{"formula": "Ba2HfSnO6", "sg": "Fm-3m, cubic", "case": "mobile holes (h⁺)", "xc": "HSE06 + spin-orbit coupling", "Seebeck coefficient at 900 K and a carrier concentration of 1e+18 cm⁻³ [μV K⁻¹]": 847, "Seebeck coefficient at 900 K and a carrier concentration of 1e+19 cm⁻³ [μV K⁻¹]": 649, "Seebeck coefficient at 900 K and a carrier concentration of 1e+20 cm⁻³ [μV K⁻¹]": 450, "Seebeck coefficient at 900 K and a carrier concentration of 1e+21 cm⁻³ [μV K⁻¹]": 254}
{"formula": "YSi3", "sg": "I4/mmm", "xc": "HISS", "volume [A^3/atom]": 17}
{"formula": "Cs2CoI5", "sg": "I4mm, tetragonal", "xc": "r²SCAN+U+rVV10", "magnetization [T]": 0.065}
{"formula": "pyrite-type tin dioxide", "sg": "Pa-3, cubic", "case": "tin-site magnesium (Mg_Sn), 1/16 substitution", "xc": "DD-RSH-CAM", "remark": "doubtful: the run may have ended in a false, metastable or unconverged electronic or spin state", "computed widest gap in the density of states around EF [eV]": 1.599, "computed energy gap between occupied and unoccupied states [eV]": 0.000, "highest spin magnetic moment among all atomic sites [μ_B]": 0.329, "experiment": "undoped SnO2 (rutile, P42/mnm): band gap = 3.8 eV (powder, UV-vis-NIR diffuse reflectance)"}
{"formula": "MgPb3S3Se", "sg": "R3m, rhombohedral", "xc": "DFT (PBEsol)", "Debye characteristic temperature from elastic data [K]": 239.6}
{"formula": "C14H13BrO4", "sg": "P-1, triclinic", "xc": "r²SCAN+rVV10", "splitting of the top two valence bands [eV]": 0.00}
{"formula": "Bi4TeSe5", "sg": "Cm, monoclinic", "xc": "r²SCAN+D3(BJ)", "min. optical phonon freq. at Γ (imag. as negative) [cm⁻¹]": 38.69}
{"formula": "Li2Mg2Zr2Ir2Sn3", "sg": "P-3m1", "xc": "r²SCANh", "magnetic moment [μ_B/atom]": 0.0}
{"formula": "Sc3Ru", "sg": "Cmcm, orthorhombic", "xc": "r2SCAN meta-GGA", "optical reflectivity R at 450 nm [%]": 52, "optical reflectivity R at 550 nm [%]": 51, "optical reflectivity R at 633 nm [%]": 54, "optical reflectivity R at 650 nm [%]": 55}
{"formula": "CuZnRhF6", "sg": "P42nm", "xc": "r2SCAN meta-GGA", "average electron effective mass [m0]": 2.10}
{"formula": "chalcopyrite-type zinc germanium phosphide", "xc": "r2SCAN meta-GGA", "remark": "without LO-TO splitting", "highest optical phonon frequency at Γ [cm⁻¹]": 394, "experiment": "highest zone-centre phonon = 399 cm⁻¹ (optical phonon spectroscopy)"}
{"formula": "KNaNi2Rh2AlSi3", "sg": "P4/nmm, tetragonal", "xc": "r²SCAN+rVV10", "modulus of rigidity (G) [GPa]": 21, "Young's modulus [GPa]": 52}